According to r²SCAN, FeCo₃Al₂ in P4/mmm, tetragonal has a reflectance (λ = 450 nm) of 56 %, a reflectance (λ = 550 nm) of 53 %, a reflectance (λ = 633 nm) of 53 % and a reflectance (λ = 650 nm) of 53 %.
At the HSE06 level, magnesium monosulfide in P4₂/mnm, tetragonal (remark: without LO-TO splitting) shows a top zone-centre optical mode of 366 cm⁻¹. In the lab, MgS (Fm-3m) shows a highest zone-centre phonon of 240 cm⁻¹ (infrared spectroscopy).
According to r2SCAN+rVV10, cubic C(110) grown on SrF₂(111) has a shortest film–substrate distance of 1.45 angstrom.
At the a hybrid's calculation of manganese's light (HSE06 ΔSCF on r2SCAN+U's structure, scaled to measurement) level, Na₂MgSiO₄ in Pc, monoclinic shows a Mn²⁺ emission energy of 2.347 eV.
At the BEEF-vdW level, VSe in P-6m2 (remark: without LO-TO splitting) shows a top zone-centre optical mode of 292 cm⁻¹.
At the r²SCAN level, Pb₂MgUO₆ in P2₁/c, monoclinic shows a valence-band separation Ev1 − Ev2 of 0.00 eV.
At the LDA level, Be₂SnPbSb₄ in I4̄, tetragonal (remark: doubtful: it includes the strain energy of another functional's geometry) shows a mixing energy relative to BeSnSb₂ and BePbSb₂ in the I4̄2d structure of 0.733 meV per atom.
According to r2SCAN shifted to the HSE06 gap, copper zinc tin sulphide in P4̄2m, tetragonal has an index of refraction at 589 nm for light polarized perpendicular to the c-axis of 2.88 and an index of refraction along c at a wavelength of 589 nm of 3.19. Experimentally, Cu2ZnSnS4 (I-4) has a refractive index of 2.694 (at 1549.8 nm, 300 K, spectroscopic ellipsometry) and a refractive index of 2.812 (at 619.9 nm, 300 K, spectroscopic ellipsometry).
At the r²SCAN level, MnCoIrSn in F4̄3m, cubic shows a C11 of 236 GPa, a C12 of 159 GPa and a C44 of 111 GPa.
According to r²SCAN, TlAlW₂O₈ in P3̄m1, trigonal has an EFG Vzz (W) of 4.98 ×10²¹ V/m² and a (Vxx − Vyy)/Vzz at the W site of 0.00.
According to r2SCAN+rVV10, PtTe₂F in C2/m, monoclinic has an energy above the hull (EAH) of 94 meV per atom, a cohesive energy of 3.91 eV/atom, a calculated density of 8.63 g/cm^3 and an E_form (SOC) of -0.887 eV/atom.
According to PBEsol, ordered AgIn₀.₅Ga₀.₅ in P4/mmm, tetragonal has a minimum optical phonon frequency ω_min at the Γ point (imaginary modes negative) of 38.73 cm⁻¹.
At the r²SCAN level, Sr2CuGe3 in Fmmm shows an energy below which phonons contribute half of the electrical resistivity at 77 K of 12 meV.
According to optB88-vdW, a Si-on-Bi substitution in kawazulite (Bi₂Te₂Se) (1/14 substitution) has a substitutional energy of 1.5 eV.
At the r2SCAN with spin–orbit coupling level, electron transport in tungsten(IV) selenide in P6₃mc, hexagonal (remark: The undoped crystal's own electrons and holes change the coefficient by 10 μV/K or more up to 10¹⁸ per cm³ at 900 K, and the second set's often at heavier doping and lower temperature too. Those values hang on the gap, and on giving electrons and holes the same relaxation time. r2SCAN usually makes a gap too narrow. HSE06 gives these bands a gap of 1.46 eV) shows a Seebeck coefficient α for a doping density of 1e+18/cm³ at 900 K of -682 μV/K, a Seebeck coefficient α for a doping density of 1e+19/cm³ at 900 K of -541 μV/K, a Seebeck coefficient α for a doping density of 1e+20/cm³ at 900 K of -346 μV/K and a Seebeck coefficient α for a doping density of 1e+21/cm³ at 900 K of -169 μV/K.
According to r2SCAN+rVV10, C₁₃H₁₁CuNO₄ in Cc, monoclinic has an energy above the hull (EAH) of 192 meV per atom, a cohesive energy of 5.16 eV/atom and a calculated density of 1.86 g/cm^3.
At the r2SCAN+D3(BJ)-ATM level, SrV2O6 in C2/m shows a minimum optical phonon frequency ω_min at the Γ point (imaginary modes negative) of 92.15 cm⁻¹, an orientationally averaged electronic relative permittivity εr,∞ of 4.643 and an orientationally averaged refractive index in the long-wavelength limit of 2.155.
At the r²SCAN level, TiCuAs₂ in P4/nmm, tetragonal shows a bulk modulus B of 115 GPa.
At the r2SCAN with spin–orbit coupling level, K6Te2Se in Immm shows a magnitude of the valence-band spin splitting of 0.00 meV, a valence-band spin-splitting coefficient α of 0.00 eV Å, a conduction-band spin splitting of 0.00 meV and a CB spin-splitting coefficient α of 0.00 eV Å.
At the PET-OMAD-S (machine-learned potential) level, AlSi4Mo5 in P4/mmm shows a minimum optical phonon frequency ω_min at the Γ point (imaginary modes negative) of 60.74 cm⁻¹.
At the r²SCAN level, ordered TaFe₂Ga₀.₅Al₀.₅ in P4/mmm, tetragonal shows a calculated band gap Eg of 0.6 eV.
At the r2SCAN+rVV10 level, Cs2IrI2Cl4 in I4/mmm shows a worst-axis resistivity scaling figure of merit ρ0 × λ of 75.0 ×10⁻¹⁶ Ω m² and a current spin polarization of -100 %.
At the r2SCAN+rVV10 level, ordered W₀.₇₅Mo₀.₂₅Te₀.₅SeS₀.₅ in P3m1, trigonal shows an ε″ (interband, 0.5 eV) of 0.03, an ε″ (interband, 0.75 eV) of 0.08, an ε″ (interband, 1 eV) of 0.22, an ε″ (interband, 1.25 eV) of 1.7, an ε″ (interband, 1.5 eV) of 3.2 and an ε″ (interband, 2 eV) of 8.3.
At the r2SCAN+rVV10 level, Ca(111) on a diamond-type C(110) substrate (remark: this method failed its lab check) shows a work of separation (WoS) of 3.21 J m⁻², a metal–substrate work of adhesion Wa (not exceeding 2σ_metal) of 1.12 J m⁻² and a contact angle θ of 0 deg.